Simulation summary

Ag$_{2}$CuPS$_{4}$ in Pmn2$_{1}$
functional: r²SCAN+rVV10
density: 4.66 g/cm³
energy above competing phases: 18 meV/atom
cohesive energy: 3.57 eV/atom

CaGa$_{2}$SbH$_{2}$ in P1
functional: r²SCAN
volume: 19 Å³ per atom

MgZnO2 in R-3m, -1.6% uniaxial strain along [1-100]
functional: DFT-LDA
energy relative to the unstrained cell: 2.191 meV/atom
uniaxial stress, positive in tension: -4.787 GPa

CsTaN$_{2}$ in I$\bar{4}$2d, (100)-oriented surface
functional: r²SCAN+rVV10
surface ionization energy: 3.1 eV

Ba2AgWO6 in C2/m
functional: r²SCAN
density: 7.47 g/cm³
cohesive energy: 5.55 eV/atom

TiMoTe$_{4}$ in P$\bar{6}$m2
functional: DFT-LDA
remark: doubtful: it includes the strain energy of another functional's geometry
energy of formation: -0.4 eV per atom

Ba$_{2}$EuBiO$_{6}$ in Fm$\bar{3}$m
functional: GGA-PBEsol
energy to lift an f electron into the empty bands, in the Hubbard-I limit: 6.3 eV

zinc telluride (ZnTe) in P6$_{2}$22
functional: r²SCAN
calculated band gap: 1.0 eV
measured: ZnTe (cubic, F-43m): band gap = 2.2 eV (298 K)

SrLa in P4/mmm
functional: PET-OMAD-S (machine-learned potential)
elastic Debye temperature: 124.4 K

β-PdCu, (110) plane strained biaxially by -1.5%
functional: r²SCAN
volume: 13 Å³ per atom
measured: unstrained PdCu (Pm-3m): volume = 13.34 Å³/atom (diffraction)

Rb$_{2}$MgGeBr$_{6}$ in Pc
functional: r²SCAN+rVV10
density: 3.97 g/cm³
energy above competing phases: 23 meV/atom
cohesive energy: 3.14 eV/atom

alpha-tin, pressure: 2 GPa
functional: GGA-PBE
volume: 35 Å³ per atom
measured: Sn (Fd-3m) at ambient pressure: volume = 34.19 Å³/atom (diffraction)